DFT results

TiZr$_3$N$_4$ in P-3m1, trigonal; r²SCAN with the coupling to phonons; Sommerfeld coefficient γ in r2SCAN, with any correction for spin-orbit coupling: 4.18 mJ/(mol K²)
InCd$_4$O$_5$ in I4/m, tetragonal, spin-orbit: if heavy; r²SCAN with the coupling to phonons; Sommerfeld coefficient γ in r2SCAN, with any correction for spin-orbit coupling: 2.36 mJ/(mol K²)
ZnBaGe$_3$ in I4mm, tetragonal; r²SCAN with the coupling to phonons; Sommerfeld coefficient γ in r2SCAN, with any correction for spin-orbit coupling: 5.56 mJ/(mol K²)
ZrY$_4$N$_5$ in C2/m, monoclinic, spin-orbit: if heavy; r²SCAN with the coupling to phonons; Sommerfeld coefficient γ in r2SCAN, with any correction for spin-orbit coupling: 4.32 mJ/(mol K²)
ZnAg$_2$Rb$_2$ in Immm, orthorhombic, spin-orbit: if heavy; r²SCAN with the coupling to phonons; Sommerfeld coefficient γ in r2SCAN, with any correction for spin-orbit coupling: 7.71 mJ/(mol K²)
tungsten digermanide (WGe$_2$) in I4/mmm, tetragonal; Eliashberg theory (on r²SCAN's linear response, with PBEsol's spin-orbit correction); Sommerfeld coefficient γ in r2SCAN, with any correction for spin-orbit coupling: 1.47 mJ/(mol K²); superconducting temperature by anisotropic Eliashberg theory in r2SCAN, with any correction for spin-orbit coupling: 0.0 K; electron-phonon coupling λ: 0.20; superconducting temperature by isotropic Eliashberg theory: 0.0 K; product of λ and the phonons' mean square energy in r2SCAN, with any correction for spin-orbit coupling: 74 meV²; logarithmic mean energy of the phonons that couple in r2SCAN, with any correction for spin-orbit coupling: 17.3 meV
Al$_3$Se$_2$S$_2$ in C2/m, monoclinic; r²SCAN with the coupling to phonons; Sommerfeld coefficient γ in r2SCAN, with any correction for spin-orbit coupling: 4.66 mJ/(mol K²)
TiAl3 in I4/mmm; r²SCAN with the coupling to phonons; Sommerfeld coefficient γ in r2SCAN, with any correction for spin-orbit coupling: 3.19 mJ/(mol K²)
AgCu$_7$ in Fm-3m, cubic; r²SCAN with the coupling to phonons; Sommerfeld coefficient γ in r2SCAN, with any correction for spin-orbit coupling: 6.08 mJ/(mol K²)
LiZr3In4 in I4/mmm, spin-orbit: if heavy; r²SCAN with the coupling to phonons; Sommerfeld coefficient γ in r2SCAN, with any correction for spin-orbit coupling: 13.63 mJ/(mol K²)
Zr2AlN in P63/mmc; r²SCAN with the coupling to phonons; Sommerfeld coefficient γ in r2SCAN, with any correction for spin-orbit coupling: 4.85 mJ/(mol K²)
Zr2SnN in P63/mmc; Eliashberg theory (on r²SCAN's linear response, with PBEsol's spin-orbit correction); Sommerfeld coefficient γ in r2SCAN, with any correction for spin-orbit coupling: 6.22 mJ/(mol K²); superconducting temperature by anisotropic Eliashberg theory in r2SCAN, with any correction for spin-orbit coupling: 2.4 K; electron-phonon coupling λ: 0.53; superconducting temperature by isotropic Eliashberg theory: 2.1 K; London penetration depth without defects in r2SCAN, with any correction for spin-orbit coupling: 46 nm; coherence length without defects in r2SCAN, with any correction for spin-orbit coupling: 279 nm
Pd$_7$Mo in C2/m, monoclinic, spin-orbit: if heavy; r²SCAN with the coupling to phonons; Sommerfeld coefficient γ in r2SCAN, with any correction for spin-orbit coupling: 19.22 mJ/(mol K²)
TiAl3-type Ga$_3$Nb; r²SCAN with the coupling to phonons; Sommerfeld coefficient γ in r2SCAN, with any correction for spin-orbit coupling: 1.69 mJ/(mol K²)
Ga$_9$Hf$_2$Y in P4/mmm, tetragonal; Eliashberg theory (on r²SCAN's linear response, with PBEsol's spin-orbit correction); Sommerfeld coefficient γ in r2SCAN, with any correction for spin-orbit coupling: 13.57 mJ/(mol K²); superconducting temperature by anisotropic Eliashberg theory in r2SCAN, with any correction for spin-orbit coupling: 1.2 K; electron-phonon coupling λ: 0.53; superconducting temperature by isotropic Eliashberg theory: 1.2 K; London penetration depth without defects: 41 nm; coherence length without defects in r2SCAN, with any correction for spin-orbit coupling: 641 nm
PtSr$_4$ in Cmce, orthorhombic; Eliashberg theory (on r²SCAN's linear response, with PBEsol's spin-orbit correction); Sommerfeld coefficient γ in r2SCAN, with any correction for spin-orbit coupling: 7.66 mJ/(mol K²); superconducting temperature by anisotropic Eliashberg theory in r2SCAN, with any correction for spin-orbit coupling: 0.0 K; electron-phonon coupling λ: 0.10; superconducting temperature by isotropic Eliashberg theory: 0.0 K; product of λ and the phonons' mean square energy in r2SCAN, with any correction for spin-orbit coupling: 8 meV²; logarithmic mean energy of the phonons that couple in r2SCAN, with any correction for spin-orbit coupling: 7.1 meV
Y6Al2N in Fm-3m; r²SCAN with the coupling to phonons; Sommerfeld coefficient γ in r2SCAN, with any correction for spin-orbit coupling: 31.75 mJ/(mol K²)
Ga$_3$Rh in Cmcm, orthorhombic, spin-orbit: if heavy; r²SCAN with the coupling to phonons; Sommerfeld coefficient γ in r2SCAN, with any correction for spin-orbit coupling: 4.55 mJ/(mol K²)
Ga$_7$Zn in Pm, monoclinic, spin-orbit: if heavy; r²SCAN with the coupling to phonons; Sommerfeld coefficient γ in r2SCAN, with any correction for spin-orbit coupling: 5.51 mJ/(mol K²)
tetragonal tin monophosphide; Eliashberg theory (on r²SCAN's linear response, with PBEsol's spin-orbit correction); Sommerfeld coefficient γ in r2SCAN, with any correction for spin-orbit coupling: 1.58 mJ/(mol K²); superconducting temperature by anisotropic Eliashberg theory in r2SCAN, with any correction for spin-orbit coupling: 0.2 K; electron-phonon coupling λ: 0.37; superconducting temperature by isotropic Eliashberg theory: 0.2 K; London penetration depth without defects in r2SCAN, with any correction for spin-orbit coupling: 31 nm; coherence length without defects in r2SCAN, with any correction for spin-orbit coupling: 8708 nm [experiment: SnP (Fm-3m): superconducting temperature = 2.8 K]
ZrNb2C3 in P4/nmm, spin-orbit: if heavy; r²SCAN with the coupling to phonons; Sommerfeld coefficient γ in r2SCAN, with any correction for spin-orbit coupling: 9.11 mJ/(mol K²)
Ni$_5$Si$_3$ in P6$_3$/mcm, hexagonal; r²SCAN with the coupling to phonons; Sommerfeld coefficient γ in r2SCAN, with any correction for spin-orbit coupling: 9.07 mJ/(mol K²)
In$_4$Y$_3$Ca in R-3m, rhombohedral; r²SCAN with the coupling to phonons; Sommerfeld coefficient γ in r2SCAN, with any correction for spin-orbit coupling: 14.97 mJ/(mol K²)
Pt$_2$BiTe$_3$ in P-3m1, trigonal; Eliashberg theory (on r²SCAN's linear response, with PBEsol's spin-orbit correction); Sommerfeld coefficient γ in r2SCAN, with any correction for spin-orbit coupling: 7.75 mJ/(mol K²); superconducting temperature by anisotropic Eliashberg theory in r2SCAN, with any correction for spin-orbit coupling: 0.2 K; electron-phonon coupling λ in r2SCAN, with any correction for spin-orbit coupling: 0.41; superconducting temperature by isotropic Eliashberg theory in r2SCAN, with any correction for spin-orbit coupling: 0.2 K; London penetration depth without defects in r2SCAN, with any correction for spin-orbit coupling: 71 nm; coherence length without defects in r2SCAN, with any correction for spin-orbit coupling: 2732 nm